Computed values

r2SCAN+rVV10 gives L-Mg2NF a calculated bandgap of 2.89 eV. RPBE predicts that Ba2NH in R-3m (+0.5% biaxial strain in the (0001) plane) has an average volume per atom of 25.8 Å3/atom. As measured, unstrained Ba2NH (R-3m) has a volume of 23.97 Å³/atom (293 K, diffraction). a calculation of effective masses (r2SCAN on PBE0's structure, without spin-orbit coupling) gives LaBiMn2O6 in R3 a minimum eigenvalue of the hole effective-mass tensor of 0.69 m_e, an effective hole mass m_h* along the direction of largest mass of 1.09 m_e, a DOS effective mass m_d* for holes of 3.00 m_e, a splitting between the top two valence bands at the VBM of 0.06 eV and a minimum splitting between the top two valence bands near the VBM of 0.00 eV. PBE predicts that Mn2Ni3Pt3 intermetallic in #166 has a density of 13.42 g/cc, an energy above the lowest-energy combination of other phases of 38 meV per atom, a crystal binding energy relative to isolated atoms of 5.07 eV atom⁻¹ and a DOS at the Fermi level of 0.66 per eV per atom.